Calculated properties

intermetallic V₂Co (No. 140) by r2SCAN meta-GGA → volume 12.4 Å³ per atom
copper rhodium vanadium sulfide (CuRhVS₄) (No. 74) by r2SCAN meta-GGA → volume 16.9 Å³ per atom
DyRuNi (Imma) by GGA-PBEsol → volume 15.8 Å³ per atom
lanthanum nickel platinum silicide (La₄NiPt₃Si₄) (No. 5), at 0.5 GPa by HSE06 hybrid DFT → volume 21.5 Å³ per atom
tungsten rhenium boride (WReB₈) (No. 187) by r2SCAN meta-GGA → volume 8.1 Å³ per atom
intermetallic SrScGa₂ (No. 123) by r2SCAN meta-GGA → volume 23.3 Å³ per atom
samarium gold arsenide (SmAuAs₂) (No. 62) by r2SCAN meta-GGA → volume 21.4 Å³ per atom
BrClSi (No. 63) by r2SCAN+rVV10 → volume 32.9 Å³ per atom
CaCu8In3 (R3m) by r2SCAN meta-GGA → volume 15.1 Å³ per atom
intermetallic TiFe (No. 221) by RPBE → volume 13.2 Å³ per atom [lab value: volume = 13.18 Å³/atom (diffraction)]
Ni2AuPb (P4/mmm) by HSE06 hybrid DFT → volume 15.2 Å³ per atom
TlYCdCl6 (P-31c) by r2SCAN+rVV10 → volume 30.3 Å³ per atom
Al₂CdP₄Si (No. 121) by r2SCAN+rVV10 → volume 20.7 Å³ per atom
intermetallic Fe₇Pt (No. 229) by r2SCAN meta-GGA → volume 12.4 Å³ per atom
KHg2AlS4 (I222) by r2SCAN+rVV10 → volume 25.2 Å³ per atom
Ga₃SbSe₄Te₂ (No. 8), -0.8% uniaxial strain along [100] by PET-MAD-S 1.6 (machine-learned potential) → volume 29.6 Å³ per atom
zirconium titanium tungsten nitride (Zr₂TiWN₄) (No. 12) by PET-OMat-S (machine-learned potential) → volume 11.0 Å³ per atom
ZrRhCu2 (I-4m2) by r2SCAN meta-GGA → volume 14.5 Å³ per atom
PbS (Cmcm), at 4 GPa by DFT-LDA → volume 22.6 Å³ per atom [lab value: PbS (Fm-3m) at ambient pressure: volume = 26.06 Å³/atom (250 K, diffraction)]
As₄OsSi₄ (No. 1) by vdW-DF2 → volume 21.1 Å³ per atom
wurtz-stannite CdCu₂S₄Si by HSE06 hybrid DFT → volume 19.5 Å³ per atom [lab value: volume = 19.24 Å³/atom (diffraction)]
AsBeO₄Rb (No. 33) by r2SCAN meta-GGA → volume 14.4 Å³ per atom
lithium palladium fluoride (Li₂PdF₆) (No. 136) by r2SCAN meta-GGA → volume 10.7 Å³ per atom [lab value: Li2PdF6 (P21/c): volume = 10.73 Å³/atom (diffraction)]
CoLiO₇P₂ (No. 1) by r2SCAN+U → volume 10.4 Å³ per atom
intermetallic Mo₄Ag (No. 2) by PET-OMAD-S (machine-learned potential) → volume 15.6 Å³ per atom
BaPbBO3Br (P3) by GGA-PBEsol → volume 22.3 Å³ per atom
sodium calcium phosphide (NaCaP) (No. 216) by PBEsol+D3 → volume 24.9 Å³ per atom
strontium lead telluride (Sr₄PbTe₅) (No. 87) by SevenNet-l3i5 (machine-learned potential) → volume 37.8 Å³ per atom
LiH4PCO3 (P21/c), +2.4% uniaxial strain along [010] by r2SCAN+D3(BJ) → volume 9.7 Å³ per atom [lab value: unstrained LiH4PCO3 (P21/c): volume = 9.95 Å³/atom (85 K, diffraction)]
VCoGe (Pnma), -1.6% biaxial strain in the (001) plane by r2SCAN meta-GGA → volume 12.4 Å³ per atom
intermetallic EuCu₂Sn₂ (No. 12) by r2SCAN meta-GGA → volume 21.5 Å³ per atom
intermetallic Y₃Rh₃In₂Sn (No. 38) by r2SCAN meta-GGA → volume 21.1 Å³ per atom